DFT results

According to r²SCAN+rVV10, rhombohedral Eu2La [R-3m, rhombohedral] has a mean atomic volume of 39.5 Å3/atom.

At the r2SCAN level, monoclinic Ca2InPt2 [C2/c, monoclinic] shows a mean atomic volume of 22.6 Å3/atom.

At the r2SCAN level, rhombohedral As3CSe4Y8 [R-3m, rhombohedral] shows a mean atomic volume of 23.4 Å3/atom.

At the PBEsol+D3 level, rock-salt MgSe [Fm-3m, cubic] (-1.2% uniaxial strain along [001]) shows a mean atomic volume of 20.1 Å3/atom.

At the r2SCAN level, cubic AlCuY2 [Fm-3m, cubic] shows a mean atomic volume of 22.7 Å3/atom.

At the r²SCAN+rVV10 level, monoclinic AcCs5O4 [C2/m, monoclinic] shows a mean atomic volume of 27.8 Å3/atom.

According to r²SCAN+U, RbCaTiF6 [Imma] has a mean atomic volume of 16.0 Å3/atom.

At the r2SCAN level, trigonal AgF6FrGe [P312, trigonal] shows a mean atomic volume of 20.8 Å3/atom.

At the HSE06 level, AuHg2BSe2S2 [Pmn21] shows a mean atomic volume of 22.6 Å3/atom.

At the r²SCAN+rVV10 level, monoclinic Ag3Cl6I2Re [C2/m, monoclinic] shows a mean atomic volume of 25.6 Å3/atom.

At the Stillinger-Weber (force field) level, trigonal HgSe7TeZn7 [P3m1, trigonal] shows a mean atomic volume of 24.2 Å3/atom.

At the r²SCAN+rVV10 level, tetragonal Ca4SeTe3 [P-4m2, tetragonal] shows a mean atomic volume of 36.3 Å3/atom.

According to r2SCAN, AgCuF6 [R-3] has a mean atomic volume of 12.5 Å3/atom.

According to r²SCAN+rVV10, Y2Mn2Te5 [Cm] has a mean atomic volume of 32.8 Å3/atom.

According to r2SCAN, monoclinic CoIn2La6 [C2/m, monoclinic] has a mean atomic volume of 31.8 Å3/atom.

According to SOGGA11, monoclinic CsF4O2OsRb [Cm, monoclinic] (-3% biaxial strain in the (001) plane) has a mean atomic volume of 23.8 Å3/atom.

Measurements on KNbO3 (P4mm) find a volume of 12.98 Å³/atom (diffraction). At the PBE0 level, cubic perovskite KNbO3 shows a mean atomic volume of 12.6 Å3/atom.

At the r2SCAN level, orthorhombic AgSn2Sr3 [Pnma, orthorhombic] shows a mean atomic volume of 34.4 Å3/atom.

According to r²SCAN+SOC, MgHgZn2Te4 [I-4] has a mean atomic volume of 31.4 Å3/atom.

According to r2SCAN, cubic Au4Ca3Y [Im-3m, cubic] has a mean atomic volume of 23.2 Å3/atom.

According to r²SCAN+D3(BJ), Bi3AsS6 [R3m] has a mean atomic volume of 24.6 Å3/atom.

At the PET-OMAD-S (machine-learned potential) level, tetragonal Au4Ti [I4/m, tetragonal] shows a mean atomic volume of 16.5 Å3/atom.

According to r2SCAN, NaGa(TeO3)2 [Pbca] has a mean atomic volume of 13.6 Å3/atom.

According to r2SCAN, NbBe2C2 [P-3m1] has a mean atomic volume of 8.6 Å3/atom.

According to GAM, orthorhombic Br3I2In4Tl [Imm2, orthorhombic] has a mean atomic volume of 44.0 Å3/atom.

According to PET-OMat-S (machine-learned potential), tetragonal Al3Co4Ge [P4/mmm, tetragonal] (at 10 GPa) has a mean atomic volume of 11.2 Å3/atom.

According to r2SCAN, orthorhombic HfPd2V2 [Cmcm, orthorhombic] has a mean atomic volume of 15.5 Å3/atom.

According to r2SCAN, tetragonal AlAu4Ga3Y2 [P-4m2, tetragonal] has a mean atomic volume of 19.5 Å3/atom.

According to r²SCAN+U, ZnCr2(SeO3)4 [Pc] has a mean atomic volume of 13.6 Å3/atom.

Measurements on O5Ta2 (Pmmm) find a volume of 12.73 Å³/atom (diffraction). According to r²SCAN+rVV10, tetragonal O5Ta2 [I4_1/amd, tetragonal] has a mean atomic volume of 13.7 Å3/atom.

At the PBEsol level, tetragonal NbZr8 [I4/mmm, tetragonal] shows a mean atomic volume of 21.4 Å3/atom.

At the PBEsol level, tetragonal AlAu2SnY [P4/nmm, tetragonal] shows a mean atomic volume of 20.9 Å3/atom.